Laboratory data

## Gd2Fe17 (R-3m, at 298 K, by solution calorimetry)
Lab-measured results
formation enthalpy: -44 kJ/mol

## CsBr (Pm-3m, 298.15 K)
Lab-measured results
formation enthalpy: -406 kJ/mol

## MnAl4 (P63/mmc)
Lab-measured results
formation enthalpy: -108 kJ/mol

## KNbO3 (Amm2, powder, orthorhombic perovskite, 298 K)
Lab-measured results
formation enthalpy: -1340 kJ/mol

## YAl9Ni3 (R32)
Lab-measured results
formation enthalpy: -611 kJ/mol

## BaZrO3 (Pm-3m, 298 K)
Lab-measured results
formation enthalpy: -1780 kJ/mol

## NpCl4 (I41/amd, 298.15 K)
Lab-measured results
formation enthalpy: -984 kJ/mol

## AlCl3 (C2/m, 298 K)
Lab-measured results
formation enthalpy: -706 kJ/mol

## NbO2 (I41/a, 298 K)
Lab-measured results
formation enthalpy: -796 kJ/mol

## Cu2ZnSnS4 (I-4, at 298 K, by reaction calorimetry from simple sulphides)
Lab-measured results
formation enthalpy: -468 kJ/mol